r²SCAN+rVV10 gives monoclinic NaGe3SbTe5 [Cm] a volume of 28.6 Å³/atom.
r²SCAN+U gives Ba2YCoO5 [P21/c] a volume of 16.6 Å³/atom.
r²SCAN+U predicts that monoclinic Ba5Co4MnO14 [P2_1] has a volume of 13.8 Å³/atom.
r2SCAN gives orthorhombic La3Pd4Ga4 [Immm] a volume of 20.6 Å³/atom.
r²SCAN+rVV10 predicts that monoclinic CsAsS [C2/m] has a volume of 32.4 Å³/atom.
SevenNet-l3i5 (machine-learned potential) gives In2Al2N3As [Pmm2] (remark: doubtful: it relaxed to a cell whose proportions differ from the given one's by over 8%) a volume of 15.5 Å³/atom.
r²SCAN+rVV10 gives Rb3Mg2SnCl9 [P-3m1] a volume of 27.3 Å³/atom.
PET-OMat-S (machine-learned potential) gives VPt [P4/mmm] (+2% biaxial strain in the (001) plane) a volume of 14.6 Å³/atom. When unstrained VPt (P4/mmm) is measured, the volume is 14.08 Å³/atom (diffraction).
r²SCAN+U predicts that rhombohedral ZnPtCrO3 [R-3m] has a volume of 11.4 Å³/atom.
MACE-MPA-0 (machine-learned potential) gives rhombohedral KCd2Zn2As3 [R-3m] a volume of 25.5 Å³/atom.
r²SCAN+U predicts that tetragonal cobalt manganite (CoMn2O4) [I4_1/amd] has a volume of 10.9 Å³/atom.
r²SCAN+rVV10 predicts that monoclinic C12H11ClN4O2Pd [C2/m] has a volume of 10.0 Å³/atom.
r2SCAN gives monoclinic La8In2Bi [C2/m] a volume of 33.4 Å³/atom.
MACE-MPA-0 (machine-learned potential) predicts that cubic UNi4Al [F-43m] has a volume of 13.7 Å³/atom.
PBEsol predicts that 3R delafossite YCuO2 has a volume of 15.0 Å³/atom.
LDA predicts that tetragonal SrPd2GeP [I4mm] has a volume of 17.8 Å³/atom.